First-principles data

Compound & Symmetry & Theory & Remark & Result & experiment \\
\hline
Cd$_5$HgO$_6$ & C2/m & r2SCAN & - & volume per atom 13.4 Å^3/atom & - \\
La$_{0.5}$Sc$_{0.5}$O$_{1.29}$N$_{0.14}$ on a GaN substrate & - & r²SCAN with hybrid band edges & a learned potential made the glass & valence-edge offset (barrier for holes from GaN into La$_{0.5}$Sc$_{0.5}$O$_{1.29}$N$_{0.14}$) -0.377 eV & - \\
Pb$_2$ZnSe$_3$ & Cc & r2SCAN & without LO-TO splitting & highest-frequency Γ mode without LO–TO splitting 204 cm-1 & - \\
FeSi-type cobalt monosilicide & - & r²SCAN, Reuss's bound at 300 K & - & B$_R$ (300 K, r2SCAN) 234.4 GPa & bulk modulus 207 GPa \\
SrGaSn$_5$ & R3m & r2SCAN & - & volume per atom 32.3 Å^3/atom & - \\
BiHgI & C2/m & r²SCAN+rVV10 shifted to the HSE06 gap & - & RI (long-wavelength limit) 3.30; high-frequency dielectric constant ε$_∞$ 10.9; n at 589 nm 3.95; long-wavelength Δn 0.670; birefringence (λ = 589 nm) 1.224; optical absorption edge at 1 μm⁻¹ (direct transitions only) 1.08 eV & - \\
Ru$_2$FeSi & P4/mmm & r2SCAN & - & shortest Ru–Fe bond length 2.54 Å; shortest Ru–Si bond length 2.54 Å & - \\
ScP on 3C-SiC(110) & - & r2SCAN & - & energy per unit interface area 2.64 J/m² & - \\